Simulation summary

Q: What does SevenNet-0 (machine-learned potential) give for BiCa2O6Os (R-3) (biaxial ε∥ = -1%, (0001) plane)?
A: The atomic volume is 14.0 Å^3/atom.

Task: estimate the DFT-r2SCAN result for scheelite-type O4RbTc (I41/a).
Answer: atomic volume 18.7 Å^3/atom
When it is measured, the volume is 18.70 Å³/atom (diffraction).

Q: What does DFT-r2SCAN give for MgNiTi (P4/nmm)?
A: The atomic volume is 15.7 Å^3/atom.

Task: estimate the rMS-RPBEl result for MgN2Sn (P3m1).
Answer: atomic volume 14.5 Å^3/atom